Calculated properties

At the r2SCAN with HSE06 band edges level, B on Al's site in HoAl3(BO3)4 (R32) (in the growth that favours it most) (remark: further charges may be stable) shows a formation energy with Fermi level in mid gap of 2.85 eV.
At the r2SCAN meta-GGA level, cubic BaSnO3 (Pm-3m) shows a mean linear thermal expansion at 300 K of 9.0 ppm/K, a mean linear thermal expansion from 300 to 1000 K of 10.3 ppm/K, a fully quasi harmonic thermal expansion at 300 K of 9.5 ppm/K, a mean Gruneisen parameter at 300 K of 1.72, a thermal pressure at 300 K of 4.2 MPa/K and a zero point swelling of 0.69 % of volume. In experiments on it, the linear thermal expansion coefficient is 9.3 10⁻⁶/K (polycrystal, 95% dense, 300 to 1773 K).
According to r2SCAN meta-GGA, LaPdSn3 (I4mm) has a resistivity times mean free path along worst axis of 57.3 ×10⁻¹⁶ Ω m².
According to r2SCAN meta-GGA, the (001) surface of W3O7(PO4) (P212121) (ending in O over WO, O, O and WO) has a tensile surface stress averaged over directions of -1.2 N/m.